DFT results

| crystal | symmetry | system | theory | remark | result | measured |
|---|---|---|---|---|---|---|
| TlTcO4 | I41/a | - | DFT-HSE06 | - | calculated energy band gap 2.83 eV | - |
| Ge5Te4I2 | P-3m1 | - | vdW-DF-cx | - | formation energy from the elements -0.15 eV per atom | - |
| Fe2Mo3N6 | P-31m | - | DFT-r2SCAN | - | mass density 7.20 g cm⁻³; cohesive energy Ec 5.33 eV per atom; density of states at the Fermi level 0.276 per eV per atom | - |
| KSnBr3 | R3c | - | DFT-HSE06 | - | calculated energy band gap 2.69 eV | - |
| Au on Pd(100) at −2% strain, at 285 K and 0.01 ML/s | - | - | PBE hop and exchange barriers with kinetic Monte Carlo | - | atoms entering the seed layer via the exchange mechanism 0.0 % | - |
| BaGaBO4 | P-6 | temperature: 300 | Boltzmann equation in PET-MAD, on a structure that the potential relaxed and DFT didn't | - | wave-like tunneling fraction of κL at 300 K from the Boltzmann transport equation with a machine learning potential 7 %; MLIP-BTE ratio of four-phonon to total scattering for heat-conducting modes at T = 300 K 10 %; phonon mean free path at 50% cumulative lattice thermal conductivity at 300 K (BTE, machine-learning potential) 22.2 nm | - |
| cadmium thiochromite | I41/amd | Cu(Cd) center, 1 in 4 | BLYP | - | calculated E_gap (HOMO-LUMO) 0.000 eV | - |
| thorium iridium beryllium silicide (ThIrBeSi2) | I4mm | - | isotropic Eliashberg theory in PBEsol | - | superconducting transition temperature from isotropic Eliashberg theory 0.2 K | - |
| δ-TiH2 | Fm-3m | -3% biaxial strain in the (001) plane | DFT-PBEsol | doubtful | basal-plane resistivity due to electron-phonon scattering at 300 K 24.18 uOhm cm; ρph(300 K) along c 31.32 uOhm cm; λ 0.276; electronic mean free path at T = 300 K 6.879 nm | unstrained TiH2 (Fm-3m): resistivity 71 μΩ cm (polycrystal, 298 K, AC impedance at 10 Hz) |
| Ti-Mo compound TiMo2 | I4/mmm | - | DFT-PBE | - | elastic-constant Debye temperature TD 426.2 K | - |
| BeCoF4 | I-4 | - | r2SCAN+U | - | mass density 2.43 g cm⁻³; E_hull (compound itself excluded from the hull) 123 meV atom⁻¹ | - |
| rock-salt lead monoselenide | - | at 2 GPa | GW (G0W0@PBE) | - | calculated direct band gap 0.470 eV | PbSe (rocksalt, Fm-3m) at ambient pressure: smallest direct gap 0.29 eV (300 K, direct) |